Simulation summary

compound  space group  system  expt.  theory  result
Ga<sub>5</sub>P<sub>3</sub>Se<sub>3</sub>  I2<sub>1</sub>2<sub>1</sub>2<sub>1</sub>, No. 24  -  -  DFT-HSE06  formation energy from the elements -0.60 eV/atom
AcRhIn<sub>5</sub>  P4/mmm, No. 123  -  -  DFT-r2SCAN  mass density 8.44 g/cm3; energy above the convex hull of competing phases 6 meV atom⁻¹; cohesive energy E<sub>c</sub> 3.51 eV/atom; density of states at the Fermi level 0.34 per eV per atom
NiGa  Pm-3m  on the lattice of RuGa  -  DFT-r2SCAN  density of states N(E) averaged over approximately E<sub>F</sub> ± 0.2 eV 0.481 states/eV per atom; mean magnitude of the group velocity on the Fermi surface 6.828 10⁵ m/s; Hill-averaged shear modulus G<sub>H</sub> 27.57 GPa; Hill-averaged Young's modulus 75.19 GPa; elastic constant C<sub>11</sub> 108.5 GPa; elastic constant C<sub>12</sub> 83.55 GPa
wolframite-type magnesium wolframate  -  -  band gap 4.06 eV (wolframite, direct, optical absorption), density 6.8 g/cm³ (monoclinic)  DFT-HSE06  calculated minimum direct band gap 5.04 eV; mass density 6.89 g/cm3; energy above the convex hull of competing phases -83 meV atom⁻¹
vacancy-ordered double perovskite dicesium tin hexaiodide  -  +1% (110) biaxial strain, out-of-plane dimension fixed  -  DFT-PBE  calculated lowest direct bandgap 0.301 eV
spinel-type lithium orthomolybdate  -  -  -  RPBE  average electron effective mass 2.61 m0
wurtzite cadmium(II) telluride  P6<sub>3</sub>mc, No. 186  -  CdTe (F-43m): volume 34.01 Å³/atom (diffraction)  r2SCAN+rVV10  cell volume per atom 34.7 A^3/atom
löllingite-type ruthenium diarsenide  -  (001) biaxial strain, ε = +2%  RuAs2 (Pnnm): a = 5.428, b = 6.183, c = 2.969 Å (diffraction, on the paper's own axes); unstrained RuAs2 (anduoite (marcasite type), Pnnm): density 8.25 g/cm³  DFT-PBEsol  lattice parameter a 5.541 Å; length of lattice vector b 6.295 Å; c lattice constant 2.937 Å; mass density 8.136 g/cm3; mean nearest-neighbor separation 2.481 Å; shortest Ru–neighbor distance in the first coordination shell 2.481 Å
diamond cubic elemental silicon  -  -  shear modulus 65 GPa, Young's modulus 162 GPa, C11 166 GPa (cubic, single crystal, 298 K), C12 65.2 GPa (single crystal, 300 K), C44 79.6 GPa (diamond, single crystal, pure)  DFT-PBEsol  Hill-averaged shear modulus G<sub>H</sub> 61.62 GPa; Hill-averaged Young's modulus 151.7 GPa; elastic constant C<sub>11</sub> 156.7 GPa; elastic constant C<sub>12</sub> 62.40 GPa; elastic constant C<sub>44</sub> 73.69 GPa
threefold oxygen vacancy next to both dopants in (Nb, La) co-doped ZrO<sub>2</sub> at Δμ(O) = −1 eV  -  -  -  DFT-HSE06  trap depth of the first electron 2.11 eV; E<sub>relax</sub> for the first trapped electron 1.02 eV; correlation energy U of the defect center 0.472 eV; BE 1.01 eV
TlInCl<sub>2</sub>  P2<sub>1</sub>/m, No. 11  -  -  DFT-r2SCAN  r2SCAN electronic dielectric constant 5.41
ZrCuGe  Pnma, No. 62  -  -  DFT-r2SCAN  mass density 7.81 g/cm3; energy above the convex hull of competing phases 5 meV atom⁻¹; cohesive energy E<sub>c</sub> 5.13 eV/atom; density of states at the Fermi level 0.40 per eV per atom
Pd4AuHg2Sn  P4/mmm  -  -  DFT-r2SCAN  formation energy from the elements -0.29 eV/atom
Si<sub>2</sub>CNF  P3m1, No. 156  -  -  r2SCAN+rVV10  modulus of rigidity 58 GPa; E-modulus 144 GPa
Y3LuPt4Sb4  P-43m  -  -  DFT (LDA)  average electron effective mass 0.06 m0
KZnAs  P6<sub>3</sub>/mmc, No. 194  -  -  PET-OMat-S (machine-learned potential)  average κ<sub>L</sub> at 300 K 3.394 W/(m K); phonon thermal conductivity κ<sub>ph</sub> in the plane normal to c at 300 K 4.429 W/(m K); phonon thermal conductivity along the c-axis at 300 K 1.323 W/(m K); direction-averaged lattice contribution to the thermal conductivity at 300 K with every element isotopically pure 3.453 W/(m K)